The first electron affinity of the vanadium atom is 0.53 eV.

The first electron affinity of chromium is 0.68 eV.

What is the first electron affinity of manganese? It is zero or negative, since the atom doesn't bind an extra electron.

In the gas phase, iron has a first electron affinity of 0.15 eV as a free atom.

The first electron affinity of the cobalt atom is 0.66 eV.

The measured first electron affinity of nickel is 1.16 eV.